Computed values

| Crystal | Space group | Case | Theory | Remark | Result | expt. |
|---|---|---|---|---|---|---|
| zinc-blende gallium antimonide | F-43m | +3.6% shear strain between [001] and [110] | DFT (r2SCAN) | - | mean distance to the closest neighbouring atom 2.635 Å; shortest bond length from Sb to its first coordination sphere 2.635 Å; distance from Sb to its farthest first-shell neighbor 2.677 Å | - |
| BaLa2Mg2In2 | R-3m | - | DFT (r2SCAN) | - | average Bader volume per Ba atom 33.6 Å3; average Bader volume per La atom 30.0 Å3; average Bader volume per Mg atom 13.5 Å3; average Bader volume per In atom 55.4 Å3 | - |
| pyrochlore Y2Ti2O7 | Fd-3m | neutral O vacancy, site 48f at 0.42 0.12 0.12, O-rich | DFT (r2SCAN) | - | formation enthalpy 5.53 eV | - |
| YbTi(PO4)2 | C2/m | - | r2SCAN+U | - | Yb-5d N(EF) per eV per Yb atom 0.009; Yb-4f N(EF) per eV per Yb atom 2.68; Ti-3d N(EF) per eV per Ti atom 1.14; P-3p N(EF) per eV per P atom 0.006; O-2p N(EF) per eV per O atom 0.024 | - |
| XeC2O4F2 | C2/m | -3% biaxial strain in the (100) plane | rVV10 | - | frequency of the lowest Γ-point optical mode (negative values denote imaginary frequencies) 49.76 1/cm | - |
| CoCuGa2 | Fm-3m | - | DFT (r2SCAN) | - | net magnetization 0.00 μB per atom | - |
| ordered Zn0.25Hg0.75S | Amm2 | - | N12 | without LO-TO splitting | maximum zone-center phonon frequency (no LO-TO splitting) 299 1/cm | - |
| MoOs3 | Pmmn | - | SG4 | - | density of states N(E) averaged over approximately EF ± 0.2 eV 0.780 states/eV per atom | - |
| Cu2CdIn2Se5 | C2221 | - | DFT (r2SCAN) | - | volume per atom 25.4 A^3/atom | - |
| BaMgAu | P-62m | -1.5% uniaxial strain along [11-20] | SevenNet-0 (machine-learned potential) | doubtful: it relaxed to a cell whose proportions differ from the given one's by over 8% | total energy per atom referenced to zero strain 0.283 meV/atom; uniaxial stress (+ tensile, − compressive) -0.193 GPa | - |
| TiNi3Al2 | P-3m1 | - | DFT (r2SCAN) | - | elastic tensor component C11 309 GPa; elastic tensor component C12 127 GPa; elastic tensor component C13 101 GPa; elastic tensor component C33 331 GPa; elastic tensor component C44 67.6 GPa; elastic tensor component C14 32.4 GPa | - |
| ordered KTa0.5Nb0.5O3 | R3m | 1 + 1 superlattice | SCAN | - | volume per atom 12.8 A^3/atom | - |
| SrLa2RhO6 | P21/c | - | DFT (r2SCAN) | - | TC 17 K; TMF 23 K; θCW 23 K; energy width of the spin-wave spectrum 22 meV; spin wave stiffness D 65 meV Å²; exchange stiffness 0.18 pJ/m | - |
| I-43d Y2C3(100) on Pm-3m KNiF3(100) | - | - | r2SCAN+rVV10 with HSE06 band edges | this method failed a lab check: a barrier's change between two metals on one substrate | n-SBH 2.09 eV; p-SBH 4.16 eV | - |
| Ba2Bi2O5 | P21/c | at 300 K | DFT (r2SCAN) | - | percentage ratio of third-order to harmonic forces under classical thermal sampling 19; percent of heat-carrying phonon scattering due to four-phonon processes 14; percent of lattice heat conduction due to interband phonon tunneling 32 | - |
| Cs2RuF6 | I4/mmm | - | DFT (r2SCAN) | - | average net Bader charge per Cs atom 0.94 e; average net Bader charge per Ru atom 2.17 e; average net Bader charge per F atom -0.68 e | - |
| AgSF | P-1 | - | DFT (r2SCAN) | metallic, and in good metals electrons carry most of the heat | B/G ratio 4.97; longitudinal wave velocity 3.43 km s⁻¹; speed of sound (transverse waves) 1.37 km s⁻¹; vm 1.55 km s⁻¹; Debye temperature (ΘD) 179 K; minimum lattice thermal conductivity κ_min 0.52 W/(m·K) | - |
| half-Heusler CaAuBi | - | - | r2SCAN+rVV10 | - | average net Bader charge per Ca atom 1.42 e; average net Bader charge per Au atom -1.09 e; average net Bader charge per Bi atom -0.33 e | - |
| Ti2ZnN | Cmcm | - | DFT-PBEsol | - | enthalpy of formation -1.20 eV atom⁻¹ | - |
| ordered Sr0.5Ca0.5Mg2Pt | Amm2 | - | DFT (r2SCAN) | metallic, and in good metals electrons carry most of the heat | B/G ratio 2.07; longitudinal wave velocity 3.81 km s⁻¹; speed of sound (transverse waves) 2.06 km s⁻¹; vm 2.30 km s⁻¹; Debye temperature (ΘD) 238 K; minimum lattice thermal conductivity κ_min 0.53 W/(m·K) | - |
| Pd5CuGa6 | Cmmm | - | DFT (r2SCAN) | - | average net Bader charge per Pd atom -0.57 e; average net Bader charge per Cu atom -0.09 e; average net Bader charge per Ga atom 0.49 e | - |
| PdCuZnAl | F-43m | - | hybrid DFT (HSE06) | - | frequency of the lowest Γ-point optical mode (negative values denote imaginary frequencies) 125.6 1/cm | - |
| Sc4GaO | Cmcm | - | phonons alone in r2SCAN, at 300 K | - | electronic mean free path ℓ at T = 300 K from r²SCAN, with any spin–orbit coupling correction included 2.7 nm; resistivity due to electron-phonon scattering at 300 K 99.39 uOhm cm | - |
| Ag2MnP2S6 | C2/c | at 300 K | r2SCAN+rVV10 | - | frequency at which the normalised accumulated lattice thermal conductivity reaches 50% 38 1/cm; frequency at which the normalised accumulated lattice thermal conductivity reaches 90% 110 1/cm | - |
| Cs2WO4 | Pnma | (001) surface, ending in O over CsWO, from the bulk band edges | DFT (r2SCAN) | - | surface ionization energy 7.06 eV | - |
| film of Tl(0001) on 4H-structured SiC(10−10) | - | - | r2SCAN+rVV10 | this method failed its lab check | interfacial cleavage energy 1.55 J/m2; Wad (capped at 2γ_metal) 0.94 J/m2; Young's contact angle 0 degrees | - |
| SrHf(BO3)2 | R-3 | at 600 K | DFT (r2SCAN) | - | percentage ratio of third-order to harmonic forces under classical thermal sampling 19; percent of heat-carrying phonon scattering due to four-phonon processes 15; percent of lattice heat conduction due to interband phonon tunneling 16 | - |
| alpha-quartz SiO2 | P3221 | +0.5% uniaxial strain along [0001] | hybrid DFT (HSE06) | - | theoretical smallest direct gap 8.096 eV | unstrained SiO2 (P42/mnm): optical gap 8.75 eV (single crystal, 290 K, optical absorption threshold) |
| Ba2Sr3In4 | P-3m1 | - | DFT (r2SCAN) | - | volume per atom 38.2 A^3/atom | - |
| CaIrO3F | Pnn2 | - | DFT (r2SCAN) | - | net magnetization 0.00 μB per atom | - |
| Ba3Sr2Mg2Au4 | P-3m1 | - | r2SCAN+rVV10 | - | ρλ product along the least favorable axis 46.7 ×10⁻¹⁶ Ω m² | - |
| Y5AgSi2 | I4/mcm | - | DFT (r2SCAN) | - | DOS at the Fermi level 0.61 per eV per atom | - |